Calculated properties

Cl6IrRa (C2/c, No. 15); HSE06; theoretical minimum direct band gap: 1.32 eV
sodium persulfate (P-1, No. 2); HSE06; theoretical minimum direct band gap: 6.35 eV; bandgap calculated with spin–orbit coupling (SOC): 6.35 eV
As2CeO8Sr (I-4, No. 82); r2SCAN; theoretical minimum direct band gap: 1.60 eV
niobium dioxide (P-1, No. 2); r2SCANh; theoretical minimum direct band gap: 0.85 eV; crystallographic density Dx: 4.79 g cm⁻³; energy above the lowest-energy combination of other phases: 96 meV per atom [measured: NbO2 (I41/a): density 5.9 g/cm³ (X-ray)]
Cs2Mg2SeTe2 (C2/m, No. 12); HSE06; theoretical minimum direct band gap: 3.26 eV; bandgap calculated with spin–orbit coupling (SOC): 3.12 eV; theoretical Eg^dir (with SOC): 3.12 eV
Cl5HgKMn (C2/c, No. 15); r2SCAN+U+rVV10; theoretical minimum direct band gap: 2.32 eV; bandgap calculated with spin–orbit coupling (SOC): 2.30 eV
C17H16OS (P-1, No. 2); HSE06; theoretical minimum direct band gap: 4.42 eV; bandgap calculated with spin–orbit coupling (SOC): 4.42 eV
Na3Y3TcO8 (R-3m); HSE06; theoretical minimum direct band gap: 3.71 eV
orthorhombic strontium plumbate (Pnma, No. 62); HSE06; theoretical minimum direct band gap: 1.38 eV; bandgap calculated with spin–orbit coupling (SOC): 1.36 eV [measured: band gap 1.76 eV (optical)]
Na2CaZrO4 (P2/m); HSE06; theoretical minimum direct band gap: 5.10 eV; bandgap calculated with spin–orbit coupling (SOC): 5.10 eV
AgCdF6Fe (P42nm, No. 102); HSE06; theoretical minimum direct band gap: 3.30 eV
Al2O6Se (P42/mnm, No. 136); HSEsol; theoretical minimum direct band gap: 3.93 eV; crystallographic density Dx: 4.89 g cm⁻³; energy above the lowest-energy combination of other phases: 22 meV per atom
F6KNaU (P-3, No. 147); HSE06; theoretical minimum direct band gap: 3.70 eV
GaSiTe3 (P-31m, No. 162); HSE06; theoretical minimum direct band gap: 0.85 eV; bandgap calculated with spin–orbit coupling (SOC): 0.41 eV; theoretical Eg^dir (with SOC): 0.62 eV
RbSrCl3 (Pm-3m); r2SCAN+rVV10; theoretical minimum direct band gap: 5.51 eV
C6H4N2S2 (P21/c); HSE06; theoretical minimum direct band gap: 3.40 eV; bandgap calculated with spin–orbit coupling (SOC): 3.39 eV
C3H7ClN6 (C2/m, No. 12); r2SCAN+rVV10; theoretical minimum direct band gap: 4.45 eV
AlCrGeO6 (P42nm, No. 102); HSE06; theoretical minimum direct band gap: 1.01 eV
bismuth germanate (I-43d, No. 220), r²SCAN-relaxed geometry; an optimally tuned hybrid with spin-orbit coupling; theoretical minimum direct band gap: 5.17 eV [measured: band gap 4.1 eV (eulytite, 298 K, approximate)]
CrK3Rh2Se6 (C2/m, No. 12); HSE06; theoretical minimum direct band gap: 2.07 eV
orthorhombic O4Pr2SiTe; HSE06 (remark: 4f levels left out); theoretical minimum direct band gap: 2.88 eV; bandgap calculated with spin–orbit coupling (SOC): 2.80 eV; theoretical Eg^dir (with SOC): 2.80 eV
Cl8OOs2 (C2/m, No. 12); HSE06; theoretical minimum direct band gap: 1.82 eV
Na3Sc(PO4)2 (C2/m); HSE06; theoretical minimum direct band gap: 6.34 eV; bandgap calculated with spin–orbit coupling (SOC): 6.34 eV
C32H36N2O4S2 (P-1, No. 2); HSE06; theoretical minimum direct band gap: 2.87 eV; bandgap calculated with spin–orbit coupling (SOC): 2.74 eV